The electron affinity of xenon is not positive, as its atom forms no stable anion.

The electron affinity of tellurium is 1.97 eV.

The element iodine has an electron affinity of 3.06 eV.

Gadolinium has an electron affinity of 0.21 eV.